Calculated properties

r2SCAN+rVV10 run on technetium bromide (TcBr3) (Pmmn) finished: mass density = 5.13 g cm⁻³, formation energy ΔE_cp relative to the most competing phases = 31 meV atom⁻¹, energy of cohesion = 3.27 eV/atom
rev-vdW-DF2 run on rubidium magnesium bismuth bromide (Rb2MgBiBr) (P4/nmm) finished: formation energy from the elements = -1.02 eV/atom
PBE+U run on Na2Fe3O5 (P-3m1) finished: mass density = 4.32 g cm⁻³, electronic DOS g(E_F) = 0.18 per eV per atom
LDA run on rutile SnO2 (P42/mnm), +1.5% shear strain between [100] and [001] finished: calculated lowest direct band-gap energy E_dir = 0.521 eV [experiment: unstrained SnO2 (rutile, P42/mnm): band gap 3.7 eV (0 K)]
PBE run on potassium platinum telluride (K6PtTe2) (Fm-3m) finished: mass density = 3.07 g cm⁻³, formation energy ΔE_cp relative to the most competing phases = 260 meV atom⁻¹, energy of cohesion = 2.19 eV/atom
r2SCAN run on barium germanide (BaGe) (Cmcm) finished: calculated electronic band gap = 0.00 eV
r2SCAN run on O5Pb2S (C2/m) finished: V/N = 15.7 A^3/atom [experiment: volume 15.61 Å³/atom (diffraction)]
r2SCAN run on Li2TiP2 (P-3m1) finished: net spin moment = 0.00 μ_B/atom
PBE run on antifluorite Na2Se (Fm-3m) finished: electron effective mass m* = 0.24 m₀
PBEsol run on bcc Li, started as bcc finished: electrical resistivity at 300 K = 11.1 μΩ·cm [experiment: resistivity 8.55 μΩ cm (bcc, 273 K)]
r2SCAN with spin-orbit coupling run on thallium vanadium oxide (Tl3VO4) (I-43m) finished: electronic band gap E_g at the r²SCAN+SOC level = 2.23 eV
r2SCAN+U run on calcium manganese fluoride (Ca7Mn3F20) (P2/m) finished: mass density = 3.56 g cm⁻³, formation energy ΔE_cp relative to the most competing phases = 18 meV atom⁻¹
HSE06+D3 run on HfS2Se (P-1) finished: calculated electronic band gap = 1.31 eV
r2SCAN+D3(BJ) run on S3SeSn2 (C2/m), free-standing 2D crystal, 2 layers finished: average nearest-neighbour interatomic distance = 2.592 Å, vertical height h between the lowest and highest atoms = 9.144 Å, average layer-to-layer distance = 5.966 Å
r2SCAN+rVV10 run on Tl2TeCl6 (Fd-3m) finished: mass density = 1.64 g cm⁻³, formation energy ΔE_cp relative to the most competing phases = 159 meV atom⁻¹, energy of cohesion = 2.55 eV/atom
r2SCAN+rVV10 run on cubic Rb3Sb finished: formation energy from the elements = -0.52 eV/atom
rev-vdW-DF2 run on Mo3S6Te2V (Pm), +1.6% uniaxial strain along [100] finished: calculated electronic band gap = 0.00 eV
r2SCAN run on ReP4 (Pbca) finished: net spin moment = 0.00 μ_B/atom
r2SCAN run on LiNa5O7Si2 (P-1) finished: mass density = 2.70 g cm⁻³, formation energy ΔE_cp relative to the most competing phases = 17 meV atom⁻¹, energy of cohesion = 4.83 eV/atom
r2SCAN run on Cd2TeS (P-4m2) (remark: doubtful: it includes the strain energy of another functional's geometry) finished: excess enthalpy over a mechanical mixture of F-43m CdTe and F-43m CdS = 39.04 meV atom⁻¹
HSE06 run on silver aluminum telluride (AgAl3Te5) (C2221) finished: calculated electronic band gap = 1.51 eV
HSE06 run on Ba2ClN (R-3m) finished: calculated electronic band gap = 1.89 eV
r2SCAN run on PtSbSe (P213) finished: calculated electronic band gap = 0.00 eV
optB88-vdW run on rhombohedral CdO3Ti finished: calculated lowest direct band-gap energy E_dir = 3.047 eV [experiment: CdO3Ti (R-3): band gap 4.03 eV (film, 174.85 nm, UV-Vis transmission)]
r2SCAN, quasi-harmonic to first order run on lanthanum rhodium silicide (La2Rh3Si5) (Ibam) finished: average linear CTE at 300 K (r2SCAN) = 8.8 ×10⁻⁶ K⁻¹, average linear thermal expansion coefficient from 300 to 1000 K calculated with r2SCAN = 9.5 ×10⁻⁶ K⁻¹, r2SCAN Grüneisen parameter γ at 300 K = 1.68, α_V B_T (300 K, r²SCAN) = 3.66 MPa/K
PBE run on lithium zinc germanide (LiZnGe) (P-6m2) finished: net spin moment = 0.00 μ_B/atom
PBE run on sodium lithium hydride (Na3LiH4) (Pm-3m) finished: S-wave velocity of the polycrystalline material = 4.114 km s⁻¹, Debye temperature Θ_D from the average sound velocity = 575.2 K
PBEsol+DMFT at 600 K, paramagnetic run on CoO4Sb (I41md), double counting: following, kelvin: 600 finished: paramagnetic DMFT band gap = 2.0 eV, largest long-lived local moment of the paramagnet along a single axis from dynamical mean-field theory = 3.7 μ_B, max. local √⟨m_z²⟩ (DMFT) = 3.75 μ_B
GFN1-xTB (tight binding) run on rock-salt TiC (Fm-3m), +1.6% biaxial strain in the (110) plane, other dimensions held finished: lowest zone-center optical phonon frequency (negative if imaginary) = 332.6 cm⁻¹
PBEsol run on Na3As-type Li3P finished: V/N = 14.3 A^3/atom [experiment: volume 14.63 Å³/atom (167 K, diffraction)]
r2SCAN run on MgCuGa2 (Cmcm) finished: net spin moment = 0.00 μ_B/atom
the Wannier-Mott model (on r2SCAN's masses and permittivity) run on tungsten molybdenum telluride (W3MoTe8) (P-6m2) finished: a_exc (Wannier-Mott) = 19.6 Å, exciton binding energy E_b (Wannier–Mott model) = 0.027 eV